With r2SCAN+U, we obtain for monoclinic SrVP2O8 in C2/m a hull distance of 0.0 meV per atom and a mass per unit volume of 3.59 g/cm3.

With r2SCAN+rVV10, we obtain for the 193Ir Mössbauer spectrum of Cm6IrCl11 in C2/m an Ir isomer shift relative to Ir metal of 3.14 mm/s.

With r2SCAN meta-GGA, we obtain for the (201) surface plane of orthorhombic HfY3As4 in Cmmm an electron work function of 3.5 eV.

With r2SCAN+rVV10, we obtain for tetragonal PaCs4O5 in I4 a magnetization M of 0.1 μB per atom.

Calculations on cubic RuCoMnSb in F-43m with r2SCAN meta-GGA yield a normalized volume derivative of the magnetic moment, (V/M)(dM/dV) of 0.39 and a hydrostatic bulk modulus of 186 GPa.

With r2SCAN+U, we obtain for monoclinic Ni3CrP4O16 in Pm a magnetization M of 0.2 μB per atom.

With BEEF-vdW, we obtain for BiVCl6 in R-3 (-2% uniaxial strain along [0001]) a calculated electronic band gap of 0.2 eV.

With r2SCAN meta-GGA, we obtain for tetragonal AuCu4Y5 in P4/mmm an incompressibility of 78 GPa.

Calculations on the (102) surface plane of layered perovskite TiLaNaO4 (top layer Na, then O, from the bulk band edges) with r2SCAN meta-GGA yield a surface ionization energy of 5.4 eV.

With r2SCAN+rVV10, we obtain for triclinic AuSeO3 in P-1 (for T = 300 K) a percentage ratio of third-order to harmonic forces under classical thermal sampling of 16, a four-phonon scattering as a percentage of all scattering of heat-carrying phonons of 13 and a Wigner coherence term as a percentage of total κ_L of 5.

With the study of a defect in HSE06 (with r2SCAN+rVV10's lattice and size correction), we obtain for an iodine-for-selenium substitution in monoclinic AlGaSe3 in Cc a donor level below the CBM (HSE06) of 0.56 eV, a defect acceptor ionization energy E_A − E_V calculated with HSE06 of 1.97 eV and a deepest defect energy level above the VBM or below the CBM, whichever is closer (DFT-HSE06) of 0.56 eV.

With r2SCAN+U+rVV10 shifted to the HSE06 gap, we obtain for triclinic TiIn2KCl6 in P-1 a principal refractive index at 589 nm (39° from a) of 1.97, an index of refraction at 589 nm for light polarized 6° from the c-axis of 2.01 and a refractive index for 589 nm light polarised at an angle of 23° to the b-axis of 2.03.

With r2SCAN with the coupling to phonons, we obtain for cubic HoS in Fm-3m a γ (r2SCAN) of 3.38 mJ/(mol K²).

Calculations on orthorhombic V4KO10 in Cmcm with MS2 yield a lattice parameter a of 3.648 angstrom, a b lattice parameter of 11.493 angstrom and a lattice parameter c of 18.994 angstrom. Experiment gives it a = 3.678, b = 11.612, c = 18.633 Å (diffraction, on the paper's own axes).

Calculations on C on N's site next to O on N's site in BN in F-43m with r2SCAN meta-GGA (remark: at or just beyond a band edge in HSE06) yield a (0/2-) CTL above the VBM of 5.34 eV.

With r2SCAN+rVV10, we obtain for triclinic C24H32N2NiO10 in P-1 an effective density of states at the valence band edge at 300 K of 4.3e+20 cm⁻³, an E(VB) − E(VB−1) in the spin channel of the valence-band maximum of 0.11 eV and an energy spacing ΔE between the α- and β-spin valence-band tops of 0.17 eV.

Calculations on orthorhombic PtZr3C in Imma with r2SCAN meta-GGA yield an electric field gradient (EFG) V_zz at carbon nuclei of -0.38 ×10²¹ V/m² and an asymmetry parameter of the electric field gradient at C of 0.10.

With DFT (PBEsol), we obtain for Ti2CN in R-3m an enthalpy of formation of -1.4 eV/atom.

Calculations on orthorhombic ordered In0.5Ga0.5N in Pmc21 with r2SCAN meta-GGA yield a Kurtz–Perry effective second-harmonic generation coefficient d_KP of 7.23 pm/V, a maximum SHG coefficient d for parallel pump and harmonic polarizations of 13.0 pm/V and a nonlinear optical Miller delta δ_M of 0.039 pm/V.

With MACE-MPA-0 (machine-learned potential), we obtain for monoclinic TiZrPb2O6 in Cm (under biaxial strain of -4.5% in the (010) plane, other dimensions fixed) a frequency of the lowest Γ-point optical mode (negative values denote imaginary frequencies) of 26.74 1/cm.

With HSE06 hybrid DFT, we obtain for cubic BaSnO3 in Pm-3m (temperature: 300, grain: 20) a lattice thermal cond. κ_latt ∥ c (T = 300 K, HSE06, Boltzmann eq.) of 7.97 W/(m·K). When it is measured, the thermal conductivity is 9.7 W/(m K) (polycrystal, 95% dense, 295 K, from thermal diffusivity and heat capacity).

With DFT (PBEsol), we obtain for ScGaAl2N4 in Pmm2 an average volume per atom of 12 A^3/atom.

With r2SCAN+rVV10 shifted to the HSE06 gap, we obtain for orthorhombic BiLa2As3 in Imm2 a calculated absorption onset relative to the band gap of 0.33 eV, a 589 nm absorption coefficient due to k-conserving transitions of 55 per μm and a limiting efficiency of a 0.5-micrometre-thick solar cell based on the direct absorption spectrum of 4.5 %.

Calculations on a tungsten-for-tantalum substitution in trirutile Ta2ZnO6 with r2SCAN with HSE06 band edges yield a no. of unpaired e⁻ (charge +1) of 0.00, a no. of unpaired e⁻ (charge 0) of 1, a no. of unpaired e⁻ (charge -1) of 0.00 and a no. of unpaired e⁻ (charge -2) of 1.

Calculations on Hf2GaN in R3m (at 2.5 GPa) with DFT (PBEsol) yield a DOS within ~0.2 eV of E_F of 0.333 states/eV per atom, an average Fermi velocity of 5.247 10⁵ m/s, a direction-averaged Drude plasma frequency of 4.246 eV, an ω_p (basal plane) of 4.657 eV, a Drude plasma energy ħω_p along the c axis of 3.275 eV and an orientation-averaged ρλ product of 15.91 10⁻¹⁶ Ω m².

With WC, we obtain for cubic Mn3Ge in Pm-3m a DOS within ~0.2 eV of E_F of 1.117 states/eV per atom, an average Fermi velocity of 1.858 10⁵ m/s, a spin polarisation near the Fermi level of 63.48 % and a maximum local spin moment of 1.658 Bohr magnetons. Experimentally, Mn3Ge (D0_19, P63/mmc) has an ordered moment of 2.4 μB (for Mn, 77 K, composition Mn3.4Ge).

With r2SCAN meta-GGA, we obtain for tetragonal In2BaGe2 in I4/mmm a worst-axis ρ_0λ of 78.3 ×10⁻¹⁶ Ω m².

With PET-OMAD-S (machine-learned potential), we obtain for tetragonal Cu4Hg in I4/m a frequency of the lowest Γ-point optical mode (negative values denote imaginary frequencies) of 106.0 1/cm.

With DFT (PBEsol), we obtain for monoclinic BaAuNaSe2 in P2/c a calculated electronic band gap of 1.8 eV.

With r2SCAN+rVV10, we obtain for the Ga (010)/W-terminated WC (0001) interface a work of separation (WoS) of 3.21 J/m^2 and an interface spacing of 2.11 angstrom.

With vdW-DF-C09, we obtain for monoclinic Sn2VSe6 in C2/m (+3% uniaxial strain parallel to [010]) a magnetization M of 0.1 μB per atom.

With HSE06 hybrid DFT, we obtain for a nitrogen-for-sulfur substitution in orthorhombic ordered BaSe0.8S0.2 in Immm an acceptor ionization energy (0/-) of 1.87 eV and a (0/-) CTL below the CBM of 0.97 eV.